First-principles data

compound & symmetry & theory & average plasma frequency [eV] & experiment \\
\hline
Cu3Au-type ScIr3 & - & r2SCAN, from the Fermi surface & 6.28 & - \\
Ti2Rh5Al & Pbam & r2SCAN, from the Fermi surface & 2.96 & - \\
Y2ThRu6 intermetallic & No. 166 & r2SCAN, from the Fermi surface & 2.57 & - \\
orthorhombic nickel monosilicide & No. 62 & PBEsol, from the Fermi surface & 5.32 & plasma energy = 3.8 eV (Drude fit to optical constants) \\
SrCa2Zn2 & Cmmm & r2SCAN, from the Fermi surface & 4.25 & - \\
Y2Au6Cd intermetallic & No. 69 & r2SCAN, from the Fermi surface & 4.49 & - \\